## Al4Co2Fe (I4/mmm, #139)
r²SCAN results
electronic density of states at the Fermi level N(E_F): 0.22 per eV per atom

## Cs2CuF6 (I4/mmm), (112) surface, ending in 2 F over Cs2CuF2
r²SCAN results
Δz of surface F (positive away from the slab center): -0.11 Å

## ZnPo (F-43m), holes
HSE06 + SOC results
Seebeck coefficient α for a doping density of 1e+18/cm³ at 900 K: -51 μV/K
Seebeck coefficient α for a doping density of 1e+19/cm³ at 900 K: 36 μV/K
Seebeck coefficient α for a doping density of 1e+20/cm³ at 900 K: 164 μV/K

## Ga7P2Sb5 (R3m, #160)
PET-MAD-S 1.6+D3(BJ) (machine-learned potential) results
elastic constant C44: 30.84 GPa
Poisson's ratio (Voigt–Reuss–Hill average): 0.254
calculated Vickers hardness (empirical relation): 5.121 GPa
isotropic aggregate V_P: 4.405 km/s
polycrystalline transverse sound velocity: 2.529 km/s
Debye temperature Θ_D from the average sound velocity: 282.6 K

## K4RbF5 (C2/m, #12)
PBEsol results
static ε_r: 6.5

## Zn4Rh2Ca3 (C2/m, #12)
r²SCAN results
Ca 3d partial density of states at the Fermi level per eV per Ca atom: 0.30
Rh 4d partial density of states at the Fermi level per eV per Rh atom: 0.32
Zn 3d partial density of states at the Fermi level per eV per Zn atom: 0.007

## Ti3Cu4 (I4/mmm)
PBEsol results
DOS near E_F (about ±0.2 eV): 0.523 states/eV per atom
spin polarization near E_F: 1.71 %
largest local magnetic moment (spin contribution): 0.249 Bohr magnetons
experiment: ordered moment = 0.17 μB (single crystal, for Ti, 5 K, single-crystal neutron diffraction)

## TiNbSi (I4/mmm, #139)
WC results
remark: doubtful: it includes the strain energy of another functional's geometry
ΔH_f: -0.65 eV atom⁻¹

## HfPd2Au3 (C2/m)
r²SCAN results
ρ(300 K) for 8 nm × 8 nm wire from r2SCAN: 31.1 μΩ-cm

## MoNbTaSi6 (P2/m, #10)
r²SCAN results
net spin moment: 0.00 μ_B/atom

## S (P3221, #154), uniaxial [0001] strain of +1.5%, laterally clamped
rVV10 results
remark: doubtful: it relaxed to a cell whose proportions differ from the given one's by over 8%
wavenumber of the lowest-lying optical phonon at the Brillouin zone centre (negative if imaginary): 13.84 cm-1

## AlZnPS (R3m, #160)
r²SCAN results
mean Zn on-site force constant: 102 N/m
mean Al on-site force constant: 192 N/m
mean P on-site force constant: 208 N/m
mean S on-site force constant: 150 N/m

## Fm-3m SrO(100) on Pm-3m CsPbCl3(100)
r²SCAN+rVV10 results
work of separation: 0.561 J m-2
minimum interfacial distance: 2.24 Å
dipole-induced potential shift at the interface: -1.04 eV

## Al2La2I (P63/mmc, #194)
r²SCAN+rVV10 results
electronic density of states at the Fermi level N(E_F): 0.36 per eV per atom

## W2PrRbO8 (C2/c, #15)
r²SCAN shifted to the HSE06 gap results
remark: 4f levels left out
energy at which direct absorption first reaches 1 per micrometre: 5.40 eV
calculated excess of the optical onset over the energy gap: 0.08 eV
energy at which direct absorption first reaches 10 per micrometre: 5.54 eV
direct absorption coefficient at 589 nm: 0.00 per μm
η_max of an ideal 0.5 μm thick solar cell (direct transitions only): 0.0 %

## wurtzite-stannite ZnCu2GeS4 (Pmn21, #31)
r²SCAN results
rms displacement u_rms of Cu along [100] at T = 298 K: 0.119 Å
square root of the b-axis mean-square displacement of Cu at 298 K: 0.117 Å
root-mean-square displacement of copper along the c axis at 298 K: 0.111 Å
rms displacement u_rms of Zn along [100] at T = 298 K: 0.105 Å
square root of the b-axis mean-square displacement of Zn at 298 K: 0.105 Å
root-mean-square displacement of zinc along the c axis at 298 K: 0.102 Å

## ErOF (R-3m)
r²SCAN results
remark: 4f levels left out
first-order pressure coefficient of the electronic gap: 10.9 meV/GPa
calculated dE_g/d ln V: -1.75 eV
calculated dE_g^dir/d ln V: -1.75 eV
bulk modulus: 160 GPa

## HfScAgS4 (Imma, #74), T = 300 K
r²SCAN results
wavenumber below which modes carry 50% of the heat in a polycrystal with 100 nm grains: 42 cm-1
wavenumber below which modes carry 90% of the heat in a polycrystal with 100 nm grains: 196 cm-1

## C8H4KNO2 (P21/c, #14)
r²SCAN+rVV10 results
elastic modulus c11: 20.3 GPa
elastic modulus c12: 11.1 GPa
elastic modulus c13: 10.2 GPa
elastic modulus c22: 21.2 GPa
elastic modulus c23: 11.5 GPa
elastic modulus c33: 35.1 GPa

## Cu3BaSi (R3m, #160)
BEEF-vdW results
volume per atom: 20.3 A^3/atom

## rutile SnO2, substitutional zinc on the tin site next to substitutional aluminum on the tin site (Zn_Sn–Al_Sn)
HSE06 results
remark: the host may rearrange around Al_Sn–Zn_Sn(-1)
pair binding energy ((Al_Sn–Zn_Sn)⁻¹ formed from Al_Sn⁻¹ + Zn_Sn⁰, positive if bound): 0.95 eV

## Al2Cu2Te3S (C2, #5), at the lattice parameters of Cu2Ga2Te3S
PET-OMat-S (machine-learned potential) results
wavenumber of the lowest-lying optical phonon at the Brillouin zone centre (negative if imaginary): 56.64 cm-1

## YLaCa2S4 (P2/m, #10)
r²SCAN results
unscreened intraband plasma energy: 4.18 eV
unscreened plasma energy (minimum over polarisation directions): 3.48 eV
position of the lowest plasmon resonance: 2.11 eV
photon-energy span of the clear window above the plasmon: 0.00 eV
percentage of solar radiation absorbed by an opaque slab: 54 %
luminous transmittance of a 10 nm thick film: 84 %

## LaPdZn4 (Pmma)
r²SCAN results
elastic modulus c44: 6.7 GPa
elastic modulus c55: 29.6 GPa
elastic modulus c66: 50.4 GPa

## InP (P-6m2, #187)
GFN1-xTB (tight binding) results
relative energy vs. the sphalerite-type polymorph: 171.1 meV per atom

## SrMg2Rh (Cmcm)
r²SCAN results
Sr-site V_zz: 6.50 ×10²¹ V/m²
asymmetry parameter η of the Sr EFG tensor: 0.83
magnitude of the Sr quadrupole coupling constant: 47.9 MHz
highest Sr NQR frequency: 7.52 MHz
Mg-site V_zz: 1.46 ×10²¹ V/m²
asymmetry parameter η of the Mg EFG tensor: 0.44

## Ir3NbTi4 (Pmmm, #47)
r²SCAN results
energy width ΔE of the hyperbolic window: 0.00 eV
mean imaginary part of the interband dielectric function from 800 to 2500 nm: 44

## Mn4RbS8 (R-3m, #166)
r²SCAN results
ΔH_f: -0.93 eV atom⁻¹

## Ag4PdYb (F-43m, #216)
PBEsol results
remark: doubtful
DOS near E_F (about ±0.2 eV): 1.594 states/eV per atom

## NiV2(PO4)3 (P-1)
r²SCAN+U results
shear modulus: 59.0 GPa
Young's modulus: 157 GPa
Poisson's ratio (μ): 0.33
ρ: 3.48 g/cm3
bulk modulus: 149 GPa
Ranganathan–Ostoja-Starzewski anisotropy index: 0.27

## NiSi2(110) (fluorite structure)–AgMg(110) interface
r²SCAN+rVV10 results
work of separation: 1.95 J m-2
W_ad (capped at 2γ_metal): 1.95 J m-2
equilibrium contact angle: 37 deg
separation between the metal and substrate slabs: 2.23 Å

## Ca3NiP4 (Immm)
r²SCAN results
reflectivity for light of wavelength 450 nm: 30 %
reflectivity for light of wavelength 550 nm: 31 %
reflectivity for light of wavelength 633 nm: 37 %
reflectivity for light of wavelength 650 nm: 39 %